As measured, ThOTe (P4/nmm) has an optical gap of 1.45 eV (at an unstated temperature, by optical absorption, on a single crystal). r2SCAN with independent particles and HSE06's gap, where absorption reaches 1 per μm predicts that ThOTe (No. 129) (based on the r2SCAN crystal structure) (remark: it relaxed far from the starting structure) has a calculated optical gap of 1.67 eV. r2SCAN with independent particles and HSE06's gap, where absorption reaches 1 per μm predicts that Pb$_3$BiP$_3$O$_{12}$ (No. 9) (based on the r2SCAN crystal structure) has a calculated optical gap of 5.14 eV. In the lab, Al5Y3O12 (Ia-3d) shows a band gap of 6.5 eV (garnet, 298 K). r2SCAN with independent particles and G0W0's gap, where absorption reaches 1 per μm gives yttrium aluminum garnet (Al$_5$Y$_3$O$_{12}$) (based on the r2SCAN crystal structure) a calculated optical gap of 7.95 eV. As measured, Zn2PN3 (Cmc21) has an optical gap of 3.7 eV (at an unstated temperature, by diffuse reflectance spectroscopy, on a powder). G0W0 and the Wannier-Mott model, for the lowest exciton, which may be dark or indirect gives wurtzite-derived Zn$_2$PN$_3$ (based on the r2SCAN crystal structure) (remark: estimated for the indirect exciton, with the direct one at 5.26 eV, and with the binding by the Wannier–Mott model) a calculated optical gap of 4.28 eV.